{"compound": "CaCu3Ru4O12 (calcium copper ruthenate)", "space_group": "Im-3", "method": "r2SCAN", "asymmetry parameter η of the Ru EFG tensor": 0.00, "abs(CQ) for Ru [MHz]": 6.68, "max. NQR freq. (Ru) [MHz]": 2.00, "electric field gradient Vzz at O [×10²¹ V/m²]": -8.64, "asymmetry parameter η of the O EFG tensor": 0.32, "abs(CQ) for O [MHz]": 5.35}
{"compound": "hexagonal nickel nitride", "system": "at T = 300 K", "method": "r2SCAN", "remark": "metallic, and in good metals electrons carry most of the heat; the lattice part leaves out scattering by electrons, so may be too high", "Wiedemann–Franz estimate of κe at T = 300 K [W/m·K]": 26, "κph [W/m·K]": 6.4, "isotopically pure κph [W/m·K]": 6.6, "phonon thermal conductivity for a grain size of 100 nm [W/m·K]": 5.1, "phonon thermal diffusivity [mm²/s]": 1.8, "isochoric heat capacity per unit volume [MJ/(m³ K)]": 3.61, "heat-capacity-weighted anharmonic phonon linewidth as a percentage of frequency": 0.95}
{"compound": "Sr2Ag4Zn3Ga", "space_group": "P-4m2", "method": "r2SCAN", "abs(CQ) for Ga [MHz]": 7.87, "max. NQR freq. (Ga) [MHz]": 3.93}
{"compound": "monoclinic hafnia", "space_group": "P2_1/c", "system": "pair made of a lanthanum dopant on a hafnium site and a magnesium dopant on a hafnium site (La_{Hf}–Mg_{Hf})", "method": "r2SCAN", "remark": "the host may rearrange around La_Hf–Mg_Hf(-1)", "pair binding energy for La_{Hf}^- + Mg_{Hf}^0 -> (La_{Hf}-Mg_{Hf})^- (isolated defects minus complex) [eV]": 1.08}
{"compound": "NdBi2O4Br", "space_group": "P4/mmm", "system": "Br on O's site", "method": "r2SCAN with HSE06 band edges", "remark": "further charges may be stable; 4f levels left out", "(0/+) donor level above the valence band [eV]": 2.13, "(0/+) donor level below the conduction band [eV]": 0.01}
{"compound": "KCuThS3", "space_group": "Cmcm", "experiment": "band gap = 2.95 eV (optical measurement)", "method": "r2SCAN + spin-orbit coupling", "r²SCAN energy gap with spin-orbit interaction [eV]": 2.24}
{"compound": "RbSrTmBr6", "space_group": "P-31c", "method": "r2SCAN+rVV10", "energy spacing of the two uppermost valence bands [eV]": 0.00}
{"compound": "La6Ir3Sn", "space_group": "I4/mcm", "system": "gap: HSE06, wavelength: 365, period: 100, width: 30, height: 150", "method": "r2SCAN, with independent particles", "film refractive index at 365 nm": 2.42, "thin-film extinction coefficient (k) at λ = 365 nm": 2.54}
{"compound": "Y2ZrRhPt2Zn3", "space_group": "Amm2", "method": "r2SCAN", "asymmetry parameter η of the Y EFG tensor": 0.99, "electric field gradient Vzz at Zr [×10²¹ V/m²]": 2.40, "asymmetry parameter η of the Zr EFG tensor": 0.38, "abs(CQ) for Zr [MHz]": 10.2, "max. NQR freq. (Zr) [MHz]": 2.99}
{"compound": "MgZn3S4", "space_group": "I-42m", "system": "sulfur-on-zinc antisite (S_{Zn}), 4d position, fractional coordinates 0, 0.5, 0.25", "method": "r2SCAN with HSE06 band edges", "remark": "further charges may be stable", "(2-/-) double acceptor level above the valence band [eV]": 2.48, "(2-/-) double acceptor level below the conduction band [eV]": 1.14}
{"compound": "CaCo2SiSb", "space_group": "I4mm", "method": "MACE-MPA-0 (machine-learned potential)", "lowest zone-centre optic mode frequency (negative when imaginary) [cm-1]": 129.9}
{"compound": "ZnPdPt2O6", "space_group": "Cmmm", "method": "r2SCAN", "modulus of rigidity (G) [GPa]": 60.1, "modulus of elasticity [GPa]": 165, "Poisson ratio": 0.37, "ρ [g/cm3]": 9.80, "hydrostatic bulk modulus [GPa]": 216, "universal anisotropy index (5G_V/GR + KV/KR − 6)": 5.4}
{"compound": "CuAgSiSe3", "space_group": "P21", "method": "r2SCAN+D4", "ΔHf [eV per atom]": -0.32}
{"compound": "HfTi2O", "space_group": "Cmmm", "method": "r2SCAN", "single-crystal elastic constant C44 [GPa]": 86.0, "single-crystal elastic constant C55 [GPa]": 110, "single-crystal elastic constant C66 [GPa]": 103}
{"compound": "CaCu2In5", "space_group": "Immm", "method": "r2SCAN", "bulk modulus B [GPa]": 61}
{"compound": "a-Sb42Se35Te23", "method": "r2SCAN+rVV10", "remark": "a learned potential made the glass; this method failed its lab check; its conductivities tend to be low", "κAF(300 K) [W/m·K]": 0.171, "300 K thermal diffusivity [mm²/s]": 0.138}